At the DFT (r2SCAN) level, InNb5 (P4/mmm) shows a hull distance of 15 meV per atom, a cohesive energy of 5.80 eV atom⁻¹, an electronic density of states at the Fermi level N(EF) of 0.74 per eV per atom, an unrenormalized Sommerfeld coefficient γ0 of 10.50 mJ/(mol K²) and a theoretical density of 8.63 g/cm3. At the DFT (r2SCAN) level, Os2CuBa3O9 (C2/m) shows a hull distance of 4 meV per atom, a cohesive energy of 5.44 eV atom⁻¹, an electronic density of states at the Fermi level N(EF) of 0.44 per eV per atom, an unrenormalized Sommerfeld coefficient γ0 of 15.5 mJ/(mol K²), a theoretical density of 8.33 g/cm3 and a ΔHf (incl. SOC) of -1.992 eV atom⁻¹. According to DFT (r2SCAN), Mg6Y2La (P6/mmm) has a hull distance of 41 meV per atom, a cohesive energy of 2.58 eV atom⁻¹, an electronic density of states at the Fermi level N(EF) of 0.78 per eV per atom, an unrenormalized Sommerfeld coefficient γ0 of 16.56 mJ/(mol K²) and a theoretical density of 3.15 g/cm3. At the DFT (r2SCAN) level, Mn5Si3 (I4/mcm) shows a hull distance of 68 meV per atom, a cohesive energy of 4.08 eV atom⁻¹, an electronic density of states at the Fermi level N(EF) of 0.50 per eV per atom, an unrenormalized Sommerfeld coefficient γ0 of 9.44 mJ/(mol K²) and a theoretical density of 5.80 g/cm3. When Mn5Si3 (P63/mcm) is measured, the density is 6.02 g/cm³ (X-ray). According to PBEsol+DMFT, WPdPt (Cmcm) (+1.2% biaxial strain in the (100) plane) has a Sommerfeld coefficient of 4.257 mJ/(mol K²). According to DFT (r2SCAN), Fe3Co4 (Cm) has a hull distance of 71 meV per atom, a cohesive energy of 4.82 eV atom⁻¹, an electronic density of states at the Fermi level N(EF) of 0.64 per eV per atom, an unrenormalized Sommerfeld coefficient γ0 of 10.64 mJ/(mol K²) and a theoretical density of 8.45 g/cm3. According to DFT (r2SCAN), Sn2InLa6 (P-62m) has a hull distance of 0.0 meV per atom, a cohesive energy of 4.28 eV atom⁻¹, an electronic density of states at the Fermi level N(EF) of 0.73 per eV per atom, an unrenormalized Sommerfeld coefficient γ0 of 15.48 mJ/(mol K²), a theoretical density of 6.27 g/cm3 and a ΔHf (incl. SOC) of -0.670 eV atom⁻¹. At the DFT (r2SCAN) level, BaNi2Si2 (Cmcm) shows a hull distance of 0.0 meV per atom, a cohesive energy of 4.73 eV atom⁻¹, an electronic density of states at the Fermi level N(EF) of 0.31 per eV per atom, an unrenormalized Sommerfeld coefficient γ0 of 3.70 mJ/(mol K²) and a theoretical density of 5.23 g/cm3. According to DFT (r2SCAN), In2ScLa3 (Ibam) has a hull distance of 53 meV per atom, a cohesive energy of 3.88 eV atom⁻¹, an electronic density of states at the Fermi level N(EF) of 0.59 per eV per atom, an unrenormalized Sommerfeld coefficient γ0 of 8.28 mJ/(mol K²) and a theoretical density of 5.89 g/cm3. According to DFT (r2SCAN), ZnP2S6 (C2/c) has a vib. entropy (50 K) of 27.0 J/(mol K), a vib. entropy (100 K) of 79.2 J/(mol K), a vib. entropy (200 K) of 171.9 J/(mol K), a vib. entropy (298 K) of 243.0 J/(mol K), a vib. entropy (600 K) of 385.2 J/(mol K) and a vib. entropy (1000 K) of 496.8 J/(mol K). At the PBEsol+DMFT level, the (101) surface of SrCo2Sb2 (I4/mmm) (4.0 Å film) shows a Sommerfeld coefficient of 60.30 mJ/(mol K²). At the DFT (r2SCAN) level, InMn2Zr3 (P4/mmm) shows a hull distance of 106 meV per atom, a cohesive energy of 4.48 eV atom⁻¹, an electronic density of states at the Fermi level N(EF) of 0.82 per eV per atom, an unrenormalized Sommerfeld coefficient γ0 of 11.64 mJ/(mol K²) and a theoretical density of 6.86 g/cm3. According to r²SCAN, harmonic, Hf2Er2O7 (Fd-3m) (element: Er, at: L) has a first phonon band gap edge ratio from r2SCAN (upper/lower, 1 when there is no gap) of 1.08, a zero-point energy (ZPE) calculated with r2SCAN of 59.5 meV per atom, a DFT (r2SCAN) vibrational entropy at T = 298 K of 267 J/(mol K), a r²SCAN minimum phonon frequency at L (imaginary frequencies reported as negative) of 30 cm⁻¹, a mean vibration frequency of erbium atoms with the r²SCAN meta-GGA of 102 cm⁻¹ and an erbium mean force constant ⟨F⟩ calculated with r2SCAN of 158 N/m. At the DFT (r2SCAN) level, VS (P-6m2) shows an average linear CTE at room temperature of 8.622 ×10⁻⁶ K⁻¹, a thermodynamic Grüneisen parameter γth at room temperature of 1.677, a heat capacity Cp at room temperature of 43.46 J/(mol K) and a S(298.15 K) of 39.62 J/(mol K). In experiments on VS (B8, P63/mmc), the standard entropy is 60.7 J/(mol K) (298 K). At the PET-OMAD-S (machine-learned potential) level, cubic GaN shows an average linear CTE at room temperature of 4.121 ×10⁻⁶ K⁻¹, a thermodynamic Grüneisen parameter γth at room temperature of 0.851, a heat capacity Cp at room temperature of 35.92 J/(mol K) and a S(298.15 K) of 33.50 J/(mol K). Measurements on GaN (P63mc) find a heat capacity of 36 J/(mol K) and a standard entropy of 36.4 J/(mol K) (at 298 K, by low-temperature heat-capacity calorimetry). Measurements on GaN (hexagonal, P63mc) find a linear thermal expansion coefficient of 5.59 10⁻⁶/K (used for in-plane mismatch). According to r²SCAN+rVV10, CdYCsTe3 (Cmcm) has a heat capacity Cv at 50 K of 86.4 J/(mol K), a heat capacity Cv at 100 K of 126.6 J/(mol K), a heat capacity Cv at 200 K of 142.8 J/(mol K), a heat capacity Cv at 298 K of 146.4 J/(mol K), a heat capacity Cv at 600 K of 148.8 J/(mol K) and a heat capacity Cv at 1000 K of 149.4 J/(mol K).